DFT results

cubic AlN [F-43m] was studied in HSE06 hybrid DFT, where its lattice thermal conductivity along a at 300 K by the Boltzmann equation in HSE06 equals 313.63 W/(m K), its lattice thermal conductivity along b at 300 K by the Boltzmann equation in HSE06 equals 313.63 W/(m K), its lattice thermal conductivity along c at 300 K by the Boltzmann equation in HSE06 equals 313.63 W/(m K), its free path beyond which half of the heat is carried at 300 K by the Boltzmann equation in HSE06 equals 168.4 nm, its mean lattice thermal conductivity with one isotope of each element at 300 K by the Boltzmann equation in HSE06 equals 313.96 W/(m K) and its share of the heat-carrying phonons' scattering that is by four-phonon collisions at 300 K by the Boltzmann equation in HSE06 equals 2.0 %. In experiments on AlN (P63mc), the thermal conductivity is 285 W/(m K) (295 K) and the thermal conductivity is 170 W/(m K) (manufacturer's data).
Within HSE06 hybrid DFT, wolframite-type MgWO4 [P2/c] is found to have a lattice thermal conductivity along a at 300 K by the Boltzmann equation in HSE06 of 6.06 W/(m K), a lattice thermal conductivity along b at 300 K by the Boltzmann equation in HSE06 of 4.45 W/(m K), a lattice thermal conductivity along c at 300 K by the Boltzmann equation in HSE06 of 8.91 W/(m K), a free path beyond which half of the heat is carried at 300 K by the Boltzmann equation in HSE06 of 24.0 nm, a mean lattice thermal conductivity with one isotope of each element at 300 K by the Boltzmann equation in HSE06 of 6.53 W/(m K) and a share of the heat-carrying phonons' scattering that is by four-phonon collisions at 300 K by the Boltzmann equation in HSE06 of 4.8 %.
CuZn2V2O8 [P-1] was studied in HSE06 hybrid DFT (remark: without scattering by spins), where its lattice thermal conductivity along a at 300 K by the Boltzmann equation in HSE06 equals 6.78 W/(m K), its lattice thermal conductivity along b at 300 K by the Boltzmann equation in HSE06 equals 5.82 W/(m K), its lattice thermal conductivity along c at 300 K by the Boltzmann equation in HSE06 equals 4.03 W/(m K), its mean lattice thermal conductivity with one isotope of each element at 300 K by the Boltzmann equation in HSE06 equals 5.57 W/(m K) and its lattice thermal conductivity in its best direction at 300 K by the Boltzmann equation in HSE06 equals 7.17 W/(m K).
Within HSE06 hybrid DFT, CuAlSeS [I212121] is found to have a lattice thermal conductivity along a at 300 K by the Boltzmann equation in HSE06 of 4.97 W/(m K), a lattice thermal conductivity along b at 300 K by the Boltzmann equation in HSE06 of 4.60 W/(m K), a lattice thermal conductivity along c at 300 K by the Boltzmann equation in HSE06 of 5.06 W/(m K), a free path beyond which half of the heat is carried at 300 K by the Boltzmann equation in HSE06 of 142.7 nm, a mean lattice thermal conductivity with one isotope of each element at 300 K by the Boltzmann equation in HSE06 of 4.91 W/(m K) and a share of the heat-carrying phonons' scattering that is by four-phonon collisions at 300 K by the Boltzmann equation in HSE06 of 13.8 %.
Within HSE06 hybrid DFT, HgGa4As4S [R3m] is found to have a lattice thermal conductivity along a at 300 K by the Boltzmann equation in HSE06 of 9.13 W/(m K), a lattice thermal conductivity along b at 300 K by the Boltzmann equation in HSE06 of 9.13 W/(m K), a lattice thermal conductivity along c at 300 K by the Boltzmann equation in HSE06 of 2.18 W/(m K), a free path beyond which half of the heat is carried at 300 K by the Boltzmann equation in HSE06 of 30.8 nm, a mean lattice thermal conductivity with one isotope of each element at 300 K by the Boltzmann equation in HSE06 of 6.91 W/(m K) and a share of the heat-carrying phonons' scattering that is by four-phonon collisions at 300 K by the Boltzmann equation in HSE06 of 17.1 %.